First-principles data

calcium silver fluoride Ca3Ag2F8 in P2/m by r2SCAN -> electron effective mass 1.10 electron masses
calcium ruthenium oxide Ca2Ru7O18 in P-1 by r2SCAN -> hole mass (at 44° from the normal to the ab plane) 2.0 m_e, hole mass (at 48° from the normal to the ab plane) 14 m_e, hole mass (at 27° from the normal to the bc plane) 28 m_e
barium manganese iron fluoride BaMnFeF7 in P21/c, (011) slab, top layer F, then F, a half-occupied layer of F and BaFeF, from the bulk band edges by HSE06 -> surface ionization energy 7.0 eV
KSnAs in P63mc by r2SCAN -> volume 32 Å³ per atom; vs observed: volume = 31.21 Å³/atom (diffraction)
Ag2In2TeSe3 in C2, F_Se, 4c (0.25, 0.27, 0.74) by r²SCAN+rVV10 with HSE06 band edges -> transition level above valence band (+1/0) 0.92 eV, transition level below conduction band (+1/0) 0.01 eV
lithium lutetium palladium germanide LiLuPdGe in F-43m by r2SCAN -> elastic constant C44 65.51 GPa, Poisson's ratio (Hill average) 0.314, longitudinal speed of sound in a polycrystal 4.166 km/s, transverse speed of sound in a polycrystal 2.171 km/s, elastic Debye temperature 284.5 K
Y2Cd3Pb3 in Pmmm by r2SCAN -> colour CIELAB (L*) 86, colour CIELAB (a*) -1, colour CIELAB (b*) 3, colour CIELAB (C*) 3
Pt-Cu compound Pt4Cu in R-3m by r2SCAN -> interband ε2 (0.5 eV) 111, interband ε2 (0.75 eV) 62, interband ε2 (1 eV) 46, interband ε2 (1.25 eV) 34, interband ε2 (1.5 eV) 26, interband ε2 (2 eV) 20
calcium nickel antimonide CaNi4Sb2 in I4/mcm, (100) slab, 7.6 Å thin film by HSE06 -> calculated band gap 0.0 eV
YAuOTe in Cmme by r2SCAN -> nearest neighbours (Y–O) 2.28 Å, nearest neighbours (Au–Te) 2.69 Å
tin bismuth selenide Sn3Bi2Se6 in P-31m by r²SCAN+rVV10 -> density of states within about 0.4 eV of the Fermi level 0.126 states/eV per atom
Ce-Pt-Zn compound CePt2Zn3 in P6/mmm by PET-OMat-S (machine-learned potential) -> volume 18 Å³ per atom
Mg2GeSe4 in I-42m by r²SCAN+rVV10 -> calculated least direct gap 2.58 eV; vs observed: Mg2GeSe4 (orthorhombic, Pnma): band gap = 2.02 eV (single crystal)
LiBa2PuO6 in Fm-3m by r²SCAN+U -> sizes of spin moments (with spin-orbit coupling, Pu) 1.13 μB
CaCuZnMnSe4 in R3m by r2SCAN (remark: the magnetic order is undecided) -> magnetic moment 0.0 μB per atom
Hf2Ni2GaBi in I-42d by r2SCAN -> formation energy -0.5 eV per atom